We ran r²SCAN on ZnCa2Sr2 (I4/mmm, no. 139) and found that its magnetic moment per atom is 0.00 μ_B/atom. When ordered YGa1.5Al0.5 (Cm, no. 8) is calculated with r²SCAN, the plasma energy ħω_p is 3.84 eV, the root-mean-square Fermi velocity is 4.81 ×10⁵ m/s, the product of electrical resistivity ρ and carrier mean free path λ is 16.9 ×10⁻¹⁶ Ω m², the minimum plasma frequency is 3.45 eV, the largest intraband plasma frequency is 4.49 eV and the ρλ along the most favorable axis is 11.8 ×10⁻¹⁶ Ω m². We ran r²SCAN+rVV10 on YbFrCl3 (Pm-3m, no. 221) and found that its F_vib including zero-point energy at 50 K is 18 meV per atom, its F_vib including zero-point energy at 100 K is 9 meV per atom, its F_vib including zero-point energy at 200 K is -23 meV per atom, its F_vib including zero-point energy at 298 K is -66 meV per atom, its F_vib including zero-point energy at 600 K is -243 meV per atom and its F_vib including zero-point energy at 1000 K is -538 meV per atom. When InNiY (P-62m, no. 189) (ε_biax = +3% in the (10-10) plane) is calculated with r²SCAN, the atomic volume is 20.6 Å³ per atom. We ran r²SCAN+rVV10 on a-Sn0.38Ga0.26In0.2Zn0.16O1.61 (remark: a learned potential made the glass) and found that its ε∞ is 4.19 and its static relative permittivity is 16.0. We ran r²SCAN+D4 on orthorhombic germanium monosulfide(001) (Pnma, no. 62) and found that its surface energy γ is 0.33 J m-2. We ran r²SCAN on AgCsCl2 (P4/nmm, no. 129) and found that its frequency of the lowest Γ-point optical mode (negative values denote imaginary frequencies) is 30.40 cm^-1. We ran r²SCAN on FeMoNb6 (I4/mmm, no. 139) and found that its ⟨V_Bader⟩(Nb) is 16.8 Å3, its ⟨V_Bader⟩(Mo) is 18.7 Å3 and its ⟨V_Bader⟩(Fe) is 15.4 Å3. We ran r²SCAN on B2 RuAl (Pm-3m) (+1% biaxial strain in the (110) plane) and found that its atomic volume is 13.4 Å³ per atom. In the lab, unstrained RuAl (Pm-3m) shows a volume of 13.39 Å³/atom (diffraction). When Al5FeY (P4/mmm, no. 123) is calculated with r²SCAN, the average partial charge on yttrium by Bader partitioning is 1.32 e, the average partial charge on iron by Bader partitioning is -3.42 e and the average partial charge on aluminum by Bader partitioning is 0.42 e. When C13H16F3NO (P-1) is calculated with r²SCAN+rVV10, the valence-band hole effective mass at an angle of 5° to a is 12 mₑ and the hole effective mass at 8° from the b axis is 34 mₑ. We ran r²SCAN on Sn6AuPd3 (R-3m, no. 166) and found that its ε2^inter(0.5 eV) is 66, its ε2^inter(0.75 eV) is 48, its ε2^inter(1 eV) is 42, its ε2^inter(1.25 eV) is 33, its ε2^inter(1.5 eV) is 27 and its ε2^inter(2 eV) is 25. When InAuS2 (Pccm, no. 49) is calculated with r²SCAN+rVV10, the magnitude of CQ(S) is 7.22 MHz and the highest-frequency S NQR line is 3.66 MHz. We ran r²SCAN on AlGa2 (Cmmm, no. 65) and found that its resistivity–mean free path product along the worst axis is 6.12 ×10⁻¹⁶ Ω m². We ran r²SCAN+U on SrFe3(P2O7)2 (P21/c) and found that its mean vibrational wavenumber of the Sr sublattice is 119 cm^-1, its mean vibrational wavenumber of the Fe sublattice is 200 cm^-1, its mean vibrational wavenumber of the P sublattice is 642 cm^-1 and its mean vibrational wavenumber of the O sublattice is 519 cm^-1. When ScY2LaSe4 (P2/m, no. 10) is calculated with r²SCAN, the width of the hyperbolic region is 0.00 eV and the ⟨ε2^inter⟩ (800–2500 nm) is 4.2.